Calculated properties

| Formula | Space group | Case | expt. | Functional | Longitudinal acoustic velocity (polycrystalline average) [km s⁻¹] | Shear sound speed (polycrystalline) [km s⁻¹] | Elastic Debye temperature θ_D [K] |
|---|---|---|---|---|---|---|---|
| tetragonal Al2PSb | P-4m2, No. 115 | +2% uniaxial strain parallel to [100] | - | DFT-PBEsol | 5.684 | 3.210 | 365.1 |
| cubic AlB3N4 | P-43m, No. 215 | - | - | PET-OMAD-S (machine-learned potential) | 13.29 | 8.144 | 1402 |
| CuAu-type GaInP2 | - | -2% (001) biaxial strain | - | DFT-PBEsol | 5.411 | 2.949 | 348.4 |
| rock-salt ScSe | - | - | - | PET-OMAD-S (machine-learned potential) | 5.375 | 2.826 | 348.7 |
| hexagonal diamond Si | P63/mmc, No. 194 | - | Si (Fd-3m): longitudinal speed of sound = 8.99 km/s (single crystal), transverse speed of sound = 5420 m/s (average value); Si (diamond, Fd-3m): Debye temperature = 650 K (0 K) | DFT-PBEsol | 8.659 | 5.097 | 619.0 |
| LiF | - | at 15 GPa | LiF (Fm-3m) at ambient pressure: longitudinal speed of sound = 7.32 km/s, transverse speed of sound = 4.29 km/s (298 K), Debye temperature = 732 K (measured at about half the Debye temperature) | PET-OMAD-S (machine-learned potential) | 8.574 | 5.061 | 877.5 |
| cristobalite-like BPO4 | - | +1% (110) biaxial strain | - | DFT-PBEsol | 7.029 | 4.699 | 691.0 |
| zinc-blende InP | F-43m | -1.5% biaxial strain in the (111) plane | unstrained InP (F-43m): longitudinal speed of sound = 5.13 km/s, Debye temperature = 425 K; unstrained InP (zincblende, F-43m): transverse speed of sound = 3.1 km/s (300 K) | DFT-PBEsol | 4.885 | 2.567 | 293.1 |
| cubic VInBa2O6 | Fm-3m, No. 225 | - | - | SevenNet-l3i5 (machine-learned potential) | 5.991 | 3.286 | 453.0 |
| hawleyite (CdS) | - | +0.75% (110) biaxial strain | unstrained CdS (P63mc): longitudinal speed of sound = 4.5 km/s (300 K); unstrained CdS (wurtzite, P63mc): transverse speed of sound = 1.84 km/s, Debye temperature = 219 K (0 K) | DFT-PBEsol | 4.160 | 1.923 | 220.9 |
| cubic GaNi | Pm-3m, No. 221 | constrained to the RuGa lattice | - | MACE-MPA-0 (machine-learned potential) | 3.357 | 1.228 | 172.1 |
| Cs4H3F | Pm-3m | - | - | DFT-PBEsol | 2.499 | 1.470 | 157.9 |